First-principles data

Within r2SCAN, Zr3Co2Au3 (P-62m) is found to have a unscreened plasma energy of free electrons of 2.97 eV, a least unscreened plasma energy over polarisations of 2.68 eV, a lowest plasmon of 13.34 eV, a plasmonic quality −ε1/ε2 at 633 nm of 0.07, a sunlight absorbed by an opaque piece of 43 % and a daylight through a 10 nm film of 23 %.

A random alloy of Ag1.5Cu1.5PS4 (Pmn21) was studied in HSE06, where its theoretical band gap with spin-orbit coupling equals 2.32 eV, its theoretical least direct gap equals 2.42 eV and its theoretical gap bowing equals 0.32 eV. In the lab, undoped Ag1.5Cu1.5PS4 (alloy, Pmn21) shows a band gap of 2.37 eV (diffuse reflectance).

Within r2SCAN+rVV10, Bi8Te9 (R-3m) (at 300 K) is found to have a frequency below which heat is carried (50%) of 32 cm-1 and a frequency below which heat is carried (90%) of 85 cm-1.

Within r2SCAN, Fe3Mn4Zr2C3 (C2/c, #15) is found to have a net moment of 0.00 μB/atom.

amorphous titanium tantalum niobium tellurium oxide (Ta/(Ti+Ta+Nb+Te) = 0.25, Te/(Ti+Ta+Nb+Te) = 0.2, Nb/(Ti+Ta+Nb+Te) = 0.07) was studied in r2SCAN+rVV10 (remark: a learned potential made the glass), where its Cahill-Pohl minimum thermal conductivity at 300 K equals 0.84 W/(m K), its Cahill-Pohl minimum thermal conductivity at high temperature equals 0.91 W/(m K), its longitudinal speed of sound equals 4.37 km/s and its transverse speed of sound equals 2.37 km/s.

Within r2SCAN, cerium thioborate (Pna2_1, #33) is found to have a net moment of 0.20 μB/atom.

SrW4O12 (Im-3m) was studied in r2SCAN+U (remark: One compound that might be among its lowest competing phases, W8O21 (from the Materials Project, space group Pbam, with 116 atoms in its primitive cell), went uncalculated, so the energy above the hull may be too low), where its energy above hull equals 32 meV/atom.

MoNbCa2O6 (C2/m, #12) was studied in r2SCAN+U and HSE06, where its highest polar longitudinal frequency equals 756 cm-1.

OsBa2RbO6 (P2_1/c, #14) was studied in r2SCAN, where its mean Bader basin volume (Rb) equals 22.8 Å³, its mean Bader basin volume (Ba) equals 24.7 Å³, its mean Bader basin volume (Os) equals 9.4 Å³ and its mean Bader basin volume (O) equals 15.0 Å³.

Within r2SCAN, Ru-99 Moessbauer spectrometry of Ru2ThSiC (Cmcm, #63) is found to have an isomer shift against Ru metal (Ru) of -0.15 mm/s, a quadrupole coupling (Ru) of -0.41 mm/s, a field gradient Vzz (Ru) of -5.27 ×10²¹ V/m² and a field gradient's asymmetry (Ru) of 0.54.

Within HSE06 + SOC, p-type transport in In3TlF10 (Pmma, #51) is found to have a highest power factor over relaxation time (300 K) of 10 ×10¹⁰ W/(m K² s), a highest power factor over relaxation time (600 K) of 15 ×10¹⁰ W/(m K² s) and a highest power factor over relaxation time (900 K) of 18 ×10¹⁰ W/(m K² s).

Within r2SCAN+rVV10 with HSE06 band edges, Pr at the Hg position in β-mercuric sulfide (remark: 4f levels left out) is found to have a transition level above valence band (+1/0) of 0.39 eV and a transition level below conduction band (+1/0) of 0.00 eV.

Within r2SCAN, Al3Cu2NiZrY2 (Amm2, #38) is found to have a states at the Fermi level per eV per atom of its element (Y 4d) of 0.98, a states at the Fermi level per eV per atom of its element (Zr 4d) of 1.49, a states at the Fermi level per eV per atom of its element (Ni 3d) of 0.37, a states at the Fermi level per eV per atom of its element (Cu 3d) of 0.15 and a states at the Fermi level per eV per atom of its element (Al 3p) of 0.49.

Within r2SCAN with hybrid band edges, a film of amorphous Hf0.5In0.5O1.5N0.17 on 4H-SiC (remark: a learned potential made the glass) is found to have a hole barrier of 1.502 eV.

Na at the Cd position in zinc-blende cadmium telluride (F-43m, #216) was studied in HSE06, where its net spin moment (charge -1) equals 0 μB.

Fd-3m Pd13Te3(110) on F-43m AlSb(110) was studied in r2SCAN+rVV10, where its shortest distance across equals 2.38 Å and its interface dipole equals 0.73 eV.

Within r2SCAN, SnScCuSeS2 (Cmcm, #63) is found to have a density of 4.97 g/cm³.

A Se-site vacancy in Sb4As2Se3 (C2/m, #12) (4i, frac. coords. 0.19 0 0.81, growth conditions minimizing the defect's E_form) was studied in r2SCAN+rVV10 with HSE06 band edges (remark: further charges may be stable), where its formation energy with Fermi level in mid gap equals 0.78 eV.

Within r2SCAN+rVV10, SnNaCs2Sb2 (Ibam, #72) is found to have an absorption of a small sphere in water (400 to 700 nm) of 11 μm²/μm³ and an absorption of a small sphere in water (700 to 1350 nm) of 3.5 μm²/μm³.

Hf4Mn3Rh (P2/m) was studied in r2SCAN, where its electrons per atom (filled shells, Hf 5d) equals 3.1, its band centre from the Fermi level (filled shells, Hf 5d) equals -2.25 eV, its electrons per atom (filled shells, Mn 3d) equals 5.7, its band centre from the Fermi level (filled shells, Mn 3d) equals -2.44 eV, its electrons per atom (filled shells, Rh 4d) equals 8.3 and its band centre from the Fermi level (filled shells, Rh 4d) equals -3.46 eV.

thallium hexachlorostannate (Fm-3m, #225) was studied in r2SCAN+rVV10, where its mean electron mass equals 0.45 m_e.

Sc2ZrAgO (P4/mmm) was studied in r2SCAN, where its elastic constant (C11) equals 218 GPa, its elastic constant (C12) equals 73.5 GPa, its elastic constant (C13) equals 66.1 GPa, its elastic constant (C33) equals 267 GPa, its elastic constant (C44) equals 72.2 GPa and its elastic constant (C66) equals 85.5 GPa.

Sr6Se5S (C2/m, #12) (600 K) was studied in r2SCAN+rVV10, where its frequency below which heat is carried (50%) equals 59 cm-1 and its frequency below which heat is carried (90%) equals 110 cm-1.

AgPtSc2 (P4/mmm, #123) was studied in HSE06 (remark: doubtful), where its density of states within about 0.2 eV of the Fermi level equals 0.516 states/eV per atom and its mean Fermi velocity equals 6.876 10⁵ m/s.

A La-site vacancy in rhombohedral perovskite lanthanum gallate was studied in r2SCAN with HSE06 band edges (remark: further charges may be stable), where its transition level above valence band (+3/+1) equals 0.25 eV, its transition level below conduction band (+3/+1) equals 5.22 eV, its transition level above valence band (-2/-3) equals 1.35 eV and its transition level below conduction band (-2/-3) equals 4.12 eV.

Sr4IrO6 (R-3c) was studied in r2SCAN (remark: the magnetic order is undecided), where its largest atomic moment equals 0.47 μB, its magnetisation equals 0.07 T and its lead of parallel spins over the best other order equals 0.0 meV per magnetic atom.

tin hypothiodiphosphate (R-3, #148) was studied in r2SCAN+rVV10 shifted to the HSE06 gap, where its theoretical onset above band gap equals 0.42 eV, its onset of direct absorption at 10 per μm equals 2.61 eV, its direct absorption at 589 nm equals 0.00 per μm and its efficiency of an ideal solar cell 0.5 μm thick by direct absorption equals 10.8 %.

Within r2SCAN, GeNb3Se6 (P63/mcm) is found to have an energy of formation of -0.88 eV/atom.

Within PBEsol, Co3Ta (R-3m, #166) is found to have an energy of formation of -0.28 eV/atom.

InLuTe2 (R3m, #160) was studied in PBEsol, where its bulk modulus equals 34 GPa.

A native O interstitial next to a native O interstitial in ordered Hf0.5Zr0.5O2 (Pc, #7) (chemically ordered alloy) was studied in HSE06 (remark: O_i–O_i(-4) may not be converged), where its binding energy (positive if they attract) (O_i(-2) + O_i(-2) → O_i–O_i(-4)) equals 0.63 eV.

Within r2SCAN, Al6Fe5 (Immm, #71) is found to have a shear modulus of 79.4 GPa, a Young's modulus of 198 GPa, a Poisson ratio of 0.24, a density of 5.02 g/cm³, a hydrostatic bulk modulus of 128 GPa and a universal anisotropy index of 0.32.